- Ba3 In2 P4 (space group C2/c): r2SCAN+rVV10 effective mass of electrons 0.71 m_0
- Ga3 In1 O6 (space group Cm): r²SCAN theoretical minimum direct band gap 2.65 eV, theoretical band gap with SOC 2.59 eV; vs experimental value: In0.5Ga1.5O3 (alloy, monoclinic beta-Ga2O3 type (dominant), C2/m): band gap 4.55 eV (film)
- Co1 Li3 Mn1 Ni1 O6 (space group C2): r2SCAN+D3 (remark: in its own antiferromagnetic order) total magnetic moment per atom 0.00 μB/atom
- Ir2 La5 Sb1 (space group I4/mcm): r²SCAN ΔHf -0.89 eV per atom
- ferrous pyrophosphate (Fe2P2O7) (space group P21/c), T = 300 K: r2SCAN+U constant-volume volumetric heat capacity ρc_v 2.49 MJ/(m³ K)
- Pt1 S10 Ti4 (space group C2/m), biaxially strained by +3% in the (001) plane, cell otherwise fixed: vdW-DF-C09 theoretical energy gap 0.22 eV
- Mn3 N8 Sr8 (space group C2/m): r²SCAN Sr 4d PDOS at EF (states/eV/Sr atom) 0.077, Mn 3d PDOS at EF (states/eV/Mn atom) 0.63, N 2p PDOS at EF (states/eV/N atom) 0.23
- As4 Mg1 Sn2 Zn1 (space group Pc), in the unit cell of MgZnGe2As4: PET-OMat-S (machine-learned potential) lowest optical-branch frequency at the BZ center (negative for an imaginary mode) 29.11 cm-1
- thorium monosulfide (ThS) (space group P63/mmc), (10-10) face: r²SCAN workfunction 3.13 eV; vs experimental value: ThS (Fm-3m): work function 3.4 eV (Richardson constant 100 A/cm2K2)
- As4 Pd1 (space group P21/c): r²SCAN modulus of rigidity (G) 33 GPa, modulus of elasticity 87 GPa
- monolayer GaS on Au(110): r2SCAN+rVV10 with HSE06 band edges (remark: this method failed a lab check: a barrier's change between two contacts, against spectra) n-type SBH 0.678 eV, p-type SBH 2.60 eV
- tin selenide (SnSe) (space group P63/mmc): r2SCAN+rVV10 polycrystalline longitudinal sound velocity 3.645 km s⁻¹, aggregate shear-wave velocity VS 1.933 km s⁻¹, Debye temperature from elastic constants 213.9 K; vs experimental value: SnSe (Pnma): transverse speed of sound 1250 m/s (ultrasonic pulse echo); SnSe (orthorhombic, Pnma): Debye temperature 210 K (80 K); SnSe (α, Pnma): longitudinal speed of sound 2717 m/s